Simulation summary

Al4As6BGa (space group P3m1, no. 156)
functional: DFT-r2SCAN
enthalpy of formation: -0.40 eV/atom

red copper oxide (Cu2O) (space group Pn-3m, no. 224)
functional: DFT (LDA)
V/N: 12.4 Å^3/atom
expt.: volume = 12.97 Å³/atom (diffraction)

Pb2SnZr3O9 (lead tin zirconium oxide) (space group Cmmm, no. 65)
functional: WC
remark: doubtful: it includes the strain energy of another functional's geometry
enthalpy of formation: -2.46 eV/atom

cobalt cyanamide (CoCN2) (space group P63/mmc, no. 194)
functional: DFT-HSE06
theoretical energy gap: 3.20 eV

AsBiMg2Sb2Sr4 (space group Pm, no. 6), lattice fixed to that of Ba4Mg2BiAsSb2
functional: DFT-r2SCAN
lowest zone-centre optic mode frequency (negative when imaginary): 32.10 cm-1

CF2O3S2 (space group P3121, no. 152)
functional: r2SCAN+D4
calculated density: 2.46 g/cm3
energy relative to competing phases: 388 meV per atom

ordered Ta0.5Nb0.5W3 (space group Cmmm, no. 65)
functional: DFT-PBEsol
V/N: 16.1 Å^3/atom

Sr2TaMoO6 (space group Fm-3m)
functional: DFT-r2SCAN
Weiss temperature: -821 K